DFT results

[GGA-PBE] Cu₃Sn (space group Pm3̄m), lattice fixed to that of Pt₃Sn: DOS near EF (about ±0.2 eV) = 0.355 states/eV per atom, mean carrier speed at the Fermi energy = 9.900 10⁵ m/s
[GGA-PBEsol] N₂NbTa (space group P3̄m1): DOS near EF (about ±0.2 eV) = 0.283 states/eV per atom, mean carrier speed at the Fermi energy = 4.431 10⁵ m/s, G_VRH = 207.1 GPa, isotropic Young's modulus in the Voigt–Reuss–Hill (VRH) scheme = 516.5 GPa, C11 = 524.7 GPa, C12 = 272.9 GPa
[r2SCAN+rVV10] AuCu3-type In₃Y (space group Pm3̄m), (111) surface, 10.5 Å thick layer (remark: doubtful): DOS near EF (about ±0.2 eV) = 0.431 states/eV per atom
[GGA-PBE] TiAl₃ (titanium trialuminide) (space group P4/mmm), lattice fixed to that of CoAl₃: DOS near EF (about ±0.2 eV) = 0.730 states/eV per atom
[GGA-PBE] AlNiRuTi (space group P4mm): DOS near EF (about ±0.2 eV) = 0.357 states/eV per atom, mean carrier speed at the Fermi energy = 3.986 10⁵ m/s
[GGA-PBE] C₃Ti₂Zr (space group P3̄m1): DOS near EF (about ±0.2 eV) = 0.149 states/eV per atom
[LDA] orthorhombic nickel monosilicide (space group Pnma), (001) surface, 11.3 Å thick layer: DOS near EF (about ±0.2 eV) = 0.406 states/eV per atom
[GGA-PBEsol] CuRhTi₂ (space group P4mm) (remark: doubtful: the average over energy may be far from the value at the Fermi level itself, and can even change the other way): DOS near EF (about ±0.2 eV) = 0.843 states/eV per atom
[GGA-PBEsol] fcc elemental silver, external pressure of 15 GPa: DOS near EF (about ±0.2 eV) = 0.246 states/eV per atom, mean carrier speed at the Fermi energy = 14.65 10⁵ m/s, intraband plasma frequency ωp (isotropic average) = 9.590 eV, orientation-averaged ρλ product = 7.898 10⁻¹⁶ Ω m²; vs measured: Ag (Fm-3m) at ambient pressure: plasma energy = 9.12 eV (Drude model)
[WC] AgTi₂ (space group I4/mmm), (001) surface, 6.0 Å thick layer: DOS near EF (about ±0.2 eV) = 2.323 states/eV per atom
[GGA-PBE] AgAl₃PtRh (space group P4mm): DOS near EF (about ±0.2 eV) = 0.369 states/eV per atom
[GGA-PBEsol] CHf₂P (space group R3m): DOS near EF (about ±0.2 eV) = 0.480 states/eV per atom, mean carrier speed at the Fermi energy = 4.057 10⁵ m/s, intraband plasma frequency ωp (isotropic average) = 3.653 eV, ħω_p,ab = 3.378 eV, free-carrier plasma energy in the c direction = 4.150 eV, orientation-averaged ρλ product = 16.75 10⁻¹⁶ Ω m²
[AM05] Zr2RuC (space group P63/mmc): DOS near EF (about ±0.2 eV) = 0.672 states/eV per atom
[GGA-PBEsol] AgMo (space group P4/nmm), lattice fixed to that of ZrAg: DOS near EF (about ±0.2 eV) = 0.987 states/eV per atom, mean carrier speed at the Fermi energy = 3.615 10⁵ m/s, intraband plasma frequency ωp (isotropic average) = 4.766 eV, ħω_p,ab = 4.870 eV, free-carrier plasma energy in the c direction = 4.550 eV, orientation-averaged ρλ product = 9.958 10⁻¹⁶ Ω m²
[LDA] In₃Pd₂ (space group P3̄m1): DOS near EF (about ±0.2 eV) = 0.277 states/eV per atom
[RPBE] CuNiAl3 (space group P3m1): DOS near EF (about ±0.2 eV) = 0.199 states/eV per atom
[r²SCAN] A15 SbV₃ (space group Pm3̄n) (remark: doubtful): DOS near EF (about ±0.2 eV) = 0.468 states/eV per atom
[GGA-PBE] AlB2-type zirconium diboride, biaxial ε∥ = +1%, (101̄0) plane: DOS near EF (about ±0.2 eV) = 0.103 states/eV per atom
[revPBE] Al₂N (space group I4₁/amd): DOS near EF (about ±0.2 eV) = 0.386 states/eV per atom
[LDA] Ru₂TaTi (space group P4/mmm): DOS near EF (about ±0.2 eV) = 0.773 states/eV per atom, mean carrier speed at the Fermi energy = 3.317 10⁵ m/s
[PW91] SnCu2 (space group I4/mmm): DOS near EF (about ±0.2 eV) = 0.258 states/eV per atom, mean carrier speed at the Fermi energy = 11.26 10⁵ m/s
[r²SCAN] β-Zr (space group Im-3m): DOS near EF (about ±0.2 eV) = 1.757 states/eV per atom, mean carrier speed at the Fermi energy = 4.114 10⁵ m/s, intraband plasma frequency ωp (isotropic average) = 6.411 eV, orientation-averaged ρλ product = 5.756 10⁻¹⁶ Ω m², structural energy difference ΔE relative to the hcp phase = 117.9 meV per atom
[LDA] rock salt titanium mononitride: DOS near EF (about ±0.2 eV) = 0.386 states/eV per atom, mean carrier speed at the Fermi energy = 7.556 10⁵ m/s
[r²SCAN] body-centered tetragonal indium, under uniaxial strain of -2.4% in the [100] direction: DOS near EF (about ±0.2 eV) = 0.417 states/eV per atom, mean carrier speed at the Fermi energy = 15.63 10⁵ m/s, intraband plasma frequency ωp (isotropic average) = 10.82 eV, orientation-averaged ρλ product = 7.153 10⁻¹⁶ Ω m²; vs measured: unstrained In (I4/mmm): plasma energy = 10.9 eV (unrestricted Drude plus two-Lorentz fit)